Simulation summary

Within hybrid DFT (HSE06), an Y atom occupying a Sr lattice site in strontium pentafluoroaluminate (P21/c, No. 14) (on the 4e position, fractional coordinates 0.26, 0.72, 0.54) is found to have an E(+/0) - E_VBM of 8.89 eV, a donor ionization energy (+/0) of 0.92 eV, an acceptor ionization energy (0/-) of 9.68 eV and an E_CBM - E(0/-) of 0.14 eV.
V2Al3 (C2/m) was studied in DFT (r2SCAN), where its shear modulus equals 95.9 GPa, its Young's modulus equals 234 GPa, its Poisson's ratio (μ) equals 0.22, its calculated density equals 4.24 g/cc, its bulk modulus B equals 140 GPa and its universal anisotropy index A^U equals 1.3.
Ir1 Sn1 Sr1 (C2/m, No. 12) was studied in DFT (r2SCAN), where its DOS at E_F equals 0.36 per eV per atom.
Au4AgSn3 (Pmm2) was studied in DFT (PBEsol) (remark: without LO-TO splitting), where its top zone-centre optical mode equals 176 cm-1.
gallium orthotantalate (Pnc2, No. 30) was studied in DFT (r2SCAN), where its calculated widest DOS gap near the Fermi level E_F equals 3.987 eV and its calculated gap between the highest occupied and lowest unoccupied levels equals 3.987 eV. When GaTaO4 (P2/c) is measured, the band gap is 4.61 eV (powder, diffuse reflectance).
LiMn(CO3)(SO4) (P21) was studied in r2SCAN+U, where its magnetic moment per atom equals 0.00 μB/atom.
Within DFT (r2SCAN), aluminum(III) oxide (Pbca, No. 61) is found to have an rms vibrational amplitude of aluminum along a single axis at T = 0 K of 0.041 angstrom and an rms vibrational amplitude of oxygen along a single axis at T = 0 K of 0.047 angstrom.
Within DFT (r2SCAN), PdZnAl4 (I41/amd) is found to have a DOS at E_F of 0.30 per eV per atom.